Q: What does r2SCAN+rVV10 give for PdKRbP$_2$ in No. 36?
A: The volume is 23.6 Å³ per atom.

Task: estimate the HSE06 result for Pt3Al in Pm-3m.
Answer: volume 14.6 Å³ per atom

Q: What does SevenNet-l3i5 (machine-learned potential) give for Zn$_2$LaMgGe$_2$ in No. 164?
A: The volume is 20.1 Å³ per atom.

Q: What does r2SCAN give for ZrPdSb2 in P4/nmm?
A: The volume is 21.2 Å³ per atom.

Task: estimate the r2SCAN result for CaSi$_2$Sb in No. 12.
Answer: volume 25.9 Å³ per atom

Q: What does r2SCAN+rVV10 give for a random alloy of Ge0.375Sn0.625S in Pnma?
A: The volume is 23.4 Å³ per atom.

Task: estimate the HSE06 result for Ga$_2$InScO$_6$ in No. 44.
Answer: volume 11.3 Å³ per atom

Q: What does BEEF-vdW give for RbCl2F in P4/mmm (+0.5% uniaxial strain along [100])?
A: The volume is 29.3 Å³ per atom.

Task: estimate the MACE-MPA-0 (machine-learned potential) result for Hf$_2$CAl in No. 160.
Answer: volume 16.6 Å³ per atom

Task: estimate the PBEsol result for Ni$_3$CoRu$_4$ in No. 44.
Answer: volume 12.0 Å³ per atom

Task: estimate the r2SCAN result for La5Zn2Ga5 in C2/m.
Answer: volume 25.5 Å³ per atom

Q: What does r2SCAN give for Al$_2$Cu$_2$Pt$_3$Ru in No. 69?
A: The volume is 13.5 Å³ per atom.

Task: estimate the PBEsol result for ZnKSb in No. 216.
Answer: volume 26.7 Å³ per atom
In experiments on ZnKSb (P63/mmc), the volume is 31.24 Å³/atom (diffraction).

Q: What does r2SCAN+U give for Fe$_2$Cu$_3$CaSb$_2$O$_{12}$ in No. 201?
A: The volume is 10.6 Å³ per atom.

Task: estimate the HSE06+D3(BJ) result for SiP in No. 186.
Answer: volume 17.0 Å³ per atom
Experimentally, SiP (Cmc21) has a volume of 20.64 Å³/atom (293 K, diffraction).

Task: estimate the PET-OMAD-S (machine-learned potential) result for GaPdLaN in No. 129.
Answer: volume 17.3 Å³ per atom

Task: estimate the r2SCAN result for Zn$_{15}$Cr in No. 187.
Answer: volume 14.1 Å³ per atom

Q: What does r2SCAN+SOC give for ZnLi$_2$GeSe$_4$ in No. 121?
A: The volume is 23.0 Å³ per atom.
When ZnLi2GeSe4 (Pc) is measured, the volume is 23.15 Å³/atom (296 K, diffraction).

Q: What does PET-MAD-S 1.6 (machine-learned potential) give for Sn$_2$Pb$_7$ in No. 162?
A: The volume is 30.6 Å³ per atom.

Q: What does r2SCAN give for K2NiF4-type FeSr$_2$O$_4$?
A: The volume is 13.0 Å³ per atom.

Task: estimate the r2SCAN result for Pb$_4$RaNa$_2$ in No. 139.
Answer: volume 33.1 Å³ per atom

Task: estimate the r2SCAN+SOC result for Ag$_6$CaGe$_2$ in No. 123.
Answer: volume 19.1 Å³ per atom

Q: What does r2SCAN give for CaNi6Cu6 in Immm?
A: The volume is 12.3 Å³ per atom.

Task: estimate the EAM (force field) result for Ta2NiPd11Al2 in I4/mmm.
Answer: volume 15.2 Å³ per atom

Task: estimate the PBEsol result for Au$_5$Fe in No. 65.
Answer: volume 16.3 Å³ per atom

Task: estimate the rVV10 result for Ti$_2$SSe$_3$ in No. 164.
Answer: volume 21.7 Å³ per atom

Task: estimate the PET-MAD-S 1.6 (machine-learned potential) result for AgCs$_5$Cl$_4$ in No. 139 (uniaxially strained by -0.8% along [001]).
Answer: volume 44.0 Å³ per atom

Q: What does r2SCAN give for Ag2ZnSiSe4 in Pmn21?
A: The volume is 24.1 Å³ per atom.

Q: What does LDA give for W$_2$N in No. 194?
A: The volume is 11.8 Å³ per atom.

Q: What does rev-vdW-DF2 give for VNO in I41md?
A: The volume is 11.0 Å³ per atom.

Q: What does HSE06 give for Ga$_2$V$_2$Y in No. 139?
A: The volume is 17.4 Å³ per atom.

Task: estimate the PBEsol result for Ca$_9$Te$_2$Se in No. 12.
Answer: volume 37.0 Å³ per atom